DFT results

Co11Ni12B6 (#225); r2SCAN; maximum on-site magnetic moment 2.28 μ_B; magnetization 0.87 T; modulus of the electron spin polarization P(EF) 55 %; E(lowest non-FM order) − E(FM) 40 meV per magnetic atom
HfSiC2 (R3m), +2% uniaxial strain along [0001], other dimensions held; rSCAN (remark: doubtful); me* 0.62 m₀
orthorhombic TlI; revPBE; calculated band gap Eg 2.4 eV [expt.: band gap = 2.8 eV]
TiPdGe (#216); r2SCAN+rVV10; ΔEf -0.7 eV per atom
pyrite-type PdSe2; PBEsol (remark: doubtful: it includes the strain energy of another functional's geometry); ΔEf -0.3 eV per atom
Li2Ag5In (#139); phonons alone in PBEsol, at 300 K; electron MFP at 300 K 21.9 nm
Hg2As3Cl (#15); r2SCAN+rVV10; static dielectric constant ε0 20
Nb2VN3 (#187); PET-OMat-S (machine-learned potential); ΔEf -1.1 eV per atom
NaB5C (Pnma); r2SCAN+rVV10; volume per atom 10 A^3/atom
K2Lu2SnO6 (#63); r2SCAN; volumetric mass density 6.00 g/cm³; energy above the lowest-energy combination of other phases 35 meV/atom; cohesive energy Ec 5.49 eV per atom
NbSTe (R3m), sheet, 3 layers; vdW-DF-C09; energy of cleavage 0.5 J m⁻²
(Sr, O) pair in the Ga32In4N36 host; VASP (HSE06 on PBE+U geometries); defect level above the VBM 0.5443 eV; EPL 1.78 eV; radiative capture coefficient for electrons 0.696 10⁻¹³ cm³/s
LiFeVO4F (#2); r2SCAN+U; ΔEf -2.3 eV per atom
NaTl2BiF6 (Fm-3m); r2SCAN; ΔEf -2.4 eV per atom
Sr2ZnN2 (#139), (001)-plane biaxial strain: +1.5%; HSE06@PBE; calculated band gap Eg 1.8 eV
Ba3SrF8 (#221); PBEsol; polycrystalline P-wave velocity 4.555 km s⁻¹; S-wave velocity of the polycrystalline material 2.373 km s⁻¹; Debye temperature ΘD from the average sound velocity 299.6 K
SrAu2Ge2 (#139); isotropic Eliashberg theory in PBEsol; isotropic Migdal–Eliashberg critical temperature 1.5 K
BaMnRuH6 (#9); r2SCAN; volumetric mass density 4.83 g/cm³; cohesive energy Ec 3.24 eV per atom
LaCuO2 (#58); PBE; volumetric mass density 6.04 g/cm³; energy above the lowest-energy combination of other phases 88 meV/atom; cohesive energy Ec 5.73 eV per atom
rutile SnO2 (#136); vdW-DF-cx (remark: doubtful: the gap is so narrow that the bands may be inverted); me* 0.12 m₀ [expt.: electron mass = 0.3 m_e (density-of-states)]
Ti2Sn2S7Te (#6), neutral S-on-Sn antisite defect (site 2 of 2), 24 atoms per supercell; PBE+D3(BJ) (remark: doubtful); DOS within ~0.4 eV of EF 0.164 states/eV per atom
SrEu(CO3)2 (P3m1); r2SCAN+rVV10 (remark: the magnetic order is undecided); magnetization M 0.7 μ_B/atom
NaMgAs (#129), (001)-plane biaxial strain: +2%; PET-OMat-S (machine-learned potential); energy relative to the unstrained structure 3.650 meV/atom; average in-plane stress (tensile positive) 1.191 GPa
AlGaF6 (R-3); PBEsol; polycrystalline shear modulus in the Voigt-Reuss-Hill approximation 52.97 GPa; E_VRH 109.7 GPa; highest phonon frequency at q = 0 for the cell used in the calculation 665.8 cm-1; ΔH_mix relative to AlF3 (R-3c) and GaF3 (R-3c) 5.671 meV/atom; polycrystalline P-wave velocity 5.339 km s⁻¹; S-wave velocity of the polycrystalline material 3.705 km s⁻¹
WSSe (Pm), sheet, 3 layers; SevenNet-l3i5+D3(BJ) (machine-learned potential); energy of cleavage 0.6 J m⁻²
HfTi3C4 (#123); PBEsol; calculated band gap Eg 0.0 eV
c-BP, (111)-plane biaxial strain: -3%; PET-MAD-S 1.6 (machine-learned potential); mean phonon thermal conductivity κph at a temperature of 300 K 643.5 W/(m·K); in-plane (⊥ c) lattice thermal conductivity at 300 K 658.6 W/(m·K); c-axis lattice thermal conductivity at 300 K 613.4 W/(m·K); κl,avg (300 K, no isotope scattering) 728.1 W/(m·K) [expt.: unstrained BP (F-43m): thermal conductivity = 490 W/(m K) (295 K, time-domain thermoreflectance), thermal conductivity = 350 W/(m K) (300 K), thermal conductivity = 490 W/(m K)]
BaSb2Po5 (#123); r2SCAN, for the best-conducting or the mean polarisation; energy of the first plasmon for the polarisation of highest conductivity or averaged over polarisations 4.26 eV
GdSeCl (#59); r2SCAN+rVV10; magnetization M 0.0 μ_B/atom
Cu2Al3 (P-3m1); WC; DOS within ~0.2 eV of EF 0.247 states/eV per atom
CoPdS2Br2 (P-3m1); r2SCAN+rVV10; volumetric mass density 5.04 g/cm³; energy above the lowest-energy combination of other phases 69 meV/atom; cohesive energy Ec 3.51 eV per atom
PbGeF6 (#148); r2SCAN+rVV10; Fröhlich coupling constant for electrons 6.71; Fröhlich coupling constant for holes 12.42; mean longitudinal optical phonon energy ħω_LO 31 meV